Calculated properties

At the r2SCAN meta-GGA level, the (010) facet of WAlB MAB phase shows a work function of 3.36 eV. According to GGA-PBEsol, the (110) facet of WCu4Al3 (space group P4/mmm) (9.7 Å film) has a work function of 4.48 eV. At the WC level, a (11-20)-oriented slab of NiF3 (about 10 Å thick) (remark: doubtful) shows a work function of 8.32 eV. According to DFT-LDA, the (001) facet of RuSbAs (space group P21/c) (11.4 Å film) has a work function of 4.75 eV. According to DFT-LDA, a free-standing 2D crystal of HfTaNb2S8 (space group C2/m) (2 layers) has a work function of 5.74 eV. According to HSE06 hybrid DFT, the (100) facet of Ta4MoC4 (space group I4/m) (3.5 Å film) has a work function of 4.14 eV. At the MS1 level, the (110) surface of MgHfIr2 (space group Fm-3m) (11.2 Å film) shows a work function of 4.46 eV. At the r2SCAN meta-GGA level, the (001) facet of WNi6Zn (space group Cmmm) shows a work function of 4.57 eV. According to r2SCAN meta-GGA, the (100) facet of Y3Ag3Ga8 (space group Immm) (outermost layer Y3Ag3Ga8, subsurface Y3Ag3Ga8) has a work function of 4.28 eV. At the HSE06 hybrid DFT level, a (100)-oriented slab of BaPdGe3 (about 9 Å thick, with Pt for the outermost Pd) shows a work function of 3.85 eV. According to HSE06 hybrid DFT, the (110) facet of In3SnBi (space group C2/m) (8.3 Å film) has a work function of 3.92 eV. At the r2SCAN meta-GGA level, the (110) facet of L12 Co3Pt shows a work function of 4.63 eV. According to r2SCAN meta-GGA, the (110) surface of Ni3Zn3Ge4 (space group Im-3m) (no spin) has a work function of 4.48 eV. According to r2SCAN meta-GGA, the (2-1-12) facet of MnCr2VTe6 (space group P-31c) has a work function of 5.07 eV. At the r2SCAN meta-GGA level, the (100) facet of LaAg8Al4 (space group I4/mmm) (outermost layer LaAg4, subsurface Ag) shows a work function of 3.69 eV. According to r2SCAN meta-GGA, the (0001) facet of SrCaAu4 (space group P6/mmm) (outermost layer Sr, subsurface 2 Au) has a work function of 2.68 eV. According to r2SCAN meta-GGA, the (122) facet of Pt4Cu5Al (space group P-1) has a work function of 5.13 eV. According to r2SCAN meta-GGA, the (100) facet of La4As3O4 (space group Amm2) (outermost layer half a plane of LaO, subsurface As) has a work function of 2.74 eV. At the r2SCAN meta-GGA level, the (101) facet of Sr4AuGa (space group P4/mmm) (11.1 Å film) shows a work function of 2.64 eV. According to r2SCAN meta-GGA, the (01-18) facet of Ca4Ag3Bi (space group R-3m) (outermost layer Ag, subsurface Ca) has a work function of 3.00 eV. According to r2SCAN meta-GGA, the (001) facet of CoRu (space group Pmma) (outermost layer Co, subsurface Ru) has a work function of 4.84 eV. According to r2SCAN meta-GGA, the (001) facet of LaNiBN (space group P4/nmm) (outermost layer N, subsurface La) has a work function of 2.11 eV. At the r2SCAN meta-GGA level, the (110) facet of Mn (space group P4132) (outermost layer Mn, subsurface 2 Mn) shows a work function of 4.04 eV. In experiments on Mn (bcc), the work function is 4.1 eV. At the r2SCAN meta-GGA level, the (10-11) facet of Mn5Si3-type Y5Si3 (outermost layer half a plane of Y, subsurface Si, Y, YSi, Y, Si and 2 Y) shows a work function of 3.07 eV. In the lab, Y5Si3 (P63/mcm) shows a work function of 3.5 eV. According to r2SCAN meta-GGA, the (10-11) facet of Ca2Zn6Ga (space group P-3m1) (outermost layer Ca, subsurface Zn) has a work function of 2.62 eV. At the r2SCAN+rVV10 level, the (100) facet of BaSr2SnO (space group P4/mmm) (outermost layer SrSn, subsurface BaSrO) shows a work function of 3.28 eV. According to r2SCAN meta-GGA, the (100) facet of Sc2Nb3Si4 (space group Pnma) (outermost layer Si, subsurface 4 Sc) has a work function of 3.38 eV. At the GGA-PBEsol level, the (110) facet of NiAu3 (space group P4/mmm) (4.1 Å film) shows a work function of 5.45 eV. According to r2SCAN meta-GGA, the (31-1) facet of Hf2V2C3 (space group C2/m) has a work function of 3.93 eV. At the r2SCAN meta-GGA level, the (10-14) facet of YNiAl4Ge2 (space group R-3m) (outermost layer Al, subsurface Al and Ge) shows a work function of 4.12 eV. According to r2SCAN meta-GGA, the (10-10) surface of Hf5Ge3 (space group P63/mcm) has a work function of 4.39 eV. At the r2SCAN meta-GGA level, the (100) facet of Ti5Ru6Al (space group Immm) shows a work function of 4.55 eV.